DFT results

We ran DFT-PBEsol on the strontium barium zinc nitride SrBaZnN2 (space group I4mm) and found that its min. optical phonon freq. at Γ (imag. as negative) is 86.26 cm⁻¹. We ran DFT (r2SCAN) on Sr2Pt3Cu intermetallic (space group R-3m) and found that its avg. Bader vol. (Sr) is 16.8 Å³, its avg. Bader vol. (Pt) is 22.9 Å³ and its avg. Bader vol. (Cu) is 14.5 Å³. When TaCrNi14 (space group P4/mmm) is calculated with DFT (r2SCAN), the enthalpy of formation is -0.05 eV/atom. We ran DFT (r2SCAN) on Ti4WC4N (space group R-3m) and found that its enthalpy of formation is -1.00 eV/atom. We ran DFT-PBEsol on stannite-type Cu2MnSnSe4 (+2% biaxial strain in the (001) plane) and found that its magnetization M is 0.59 Bohr magnetons per atom. When TaCl4 (space group C2/m) is calculated with revTPSS, the average volume per atom is 35.9 Å³/atom. Experiment gives it a volume of 24.57 Å³/atom (diffraction). We ran hybrid DFT (HSE06) on Li_i× in ordered ZnS0.5Se0.25Te0.25 (space group I-4) (32-atom cell, from the pure elements) (remark: doubtful: it includes the strain energy of another functional's geometry) and found that its formation enthalpy is 1.24 eV. We ran DFT (r2SCAN) on the lanthanum nickel arsenide LaNi3As2 (space group C2/m) and found that its As 4s PDOS per atom integrated over occupied states is 1.5, its barycentre of the filled part of the As 4s band referenced to the Fermi energy is -12.05 eV, its As 4p PDOS per atom integrated over occupied states is 3.7 and its barycentre of the filled part of the As 4p band referenced to the Fermi energy is -4.37 eV. When the rubidium magnesium antimonide RbMgSb (space group P4/nmm) is calculated with PET-OMAD-S (machine-learned potential), the elastic modulus C44 is 9.80 GPa, the ν_VRH is 0.246, the longitudinal sound velocity v_l (polycrystalline) is 3.146 km/s, the isotropic aggregate V_S is 1.826 km/s and the Debye temperature derived from elastic moduli is 188.0 K. We ran HSEsol on Mn7Pd intermetallic (space group Im-3m) and found that its bulk modulus K is 85 GPa. When Hf2ZrMn intermetallic (space group Cmcm) is calculated with r²SCAN+SOC, the orbital moment of Mn for c-axis magnetisation is -0.025 μ_B and the orbital contribution to the Mn magnetic moment with spins oriented along the a axis is -0.031 μ_B. When ordered MgSi0.5Ge0.5As2 (space group I-4) is calculated with DFT-PBEsol, the elastic modulus C13 is 49.94 GPa, the elastic modulus C33 is 66.86 GPa, the elastic modulus C44 is 38.46 GPa, the ν_VRH is 0.310, the longitudinal sound velocity v_l (polycrystalline) is 4.909 km/s and the isotropic aggregate V_S is 2.577 km/s. We ran LDA+SOC on V2TiSiC4 (space group P3m1) (on the lattice of Ta2TiSiC4) and found that its density of states within about 0.2 eV of the Fermi energy is 0.669 states/eV per atom. When C12H13Br2OP (space group Cc) is calculated with r²SCAN+rVV10 shifted to the HSE06 gap, the E_onset (direct absorption, α = 1/μm) is 4.53 eV, the calculated absorption onset relative to the band gap is 0.00 eV, the E_onset (direct absorption, α = 10/μm) is 4.58 eV, the optical absorption coefficient for vertical transitions at a wavelength of 589 nm is 0.00 per μm and the maximum theoretical PV efficiency for a 0.5-micrometer-thick absorber (direct absorption only) is 0.0 %. When a (110) slab of barium chromium nitride Ba5CrN5 (space group C2/m) (N-terminated, with Ba and Ba beneath, from the bulk band edges) is calculated with hybrid DFT (HSE06), the E_vac − E_VBM is 2.32 eV. When Au5Al intermetallic (space group C2/m) is calculated with DFT (r2SCAN), the density of states at the Fermi level with spin-orbit coupling is 0.28 per eV per atom.